According to GGA-PBEsol, NaCl-type SrO has an isotropic modulus of rigidity of 59.6 GPa, a Young's modulus of a randomly oriented polycrystal of 148 GPa, a Poisson coefficient ν in the isotropic approximation of 0.238, a C11 of 184 GPa, a C12 of 48.9 GPa and a C13 of 48.9 GPa. In experiments on it, the shear modulus is 58.1 GPa (298 K), the Young's modulus is 143 GPa (cubic, polycrystal, 293 K, isotropic average from single-crystal data), the Poisson's ratio is 0.235 (isotropic average of measured elastic constants), the C11 is 160.1 GPa (cubic, single crystal, 300 K) and the C12 is 43.5 GPa (rock salt, single crystal). At the RPBE level, post-perovskite CaIrO3 shows an isotropic modulus of rigidity of 66.9 GPa, a Young's modulus of a randomly oriented polycrystal of 174 GPa, a Poisson coefficient ν in the isotropic approximation of 0.299, a C11 of 348 GPa, a C12 of 75.1 GPa and a C13 of 53.7 GPa. According to GGA-PBEsol, Ti2SnC MAX phase has an isotropic modulus of rigidity of 101 GPa, a Young's modulus of a randomly oriented polycrystal of 248 GPa, a Poisson coefficient ν in the isotropic approximation of 0.222, a C11 of 282 GPa, a C12 of 87.4 GPa and a C13 of 80.2 GPa. When it is measured, the shear modulus is 83.9 GPa, the Young's modulus is 207.4 GPa and the Poisson's ratio is 0.24. According to revPBE+D3, perovskite KZnF3 has an isotropic modulus of rigidity of 33.7 GPa, a Young's modulus of a randomly oriented polycrystal of 86.8 GPa, a Poisson coefficient ν in the isotropic approximation of 0.287, a C11 of 115 GPa, a C12 of 44.3 GPa and a C13 of 44.3 GPa. Experiment gives it a shear modulus of 39.2 GPa (Voigt average of measured elastic constants), a Poisson's ratio of 0.289 (perovskite, 295 K, Hill average of measured single-crystal constants, ultrasonic pulse), a C11 of 134.5 GPa and a C12 of 52.7 GPa.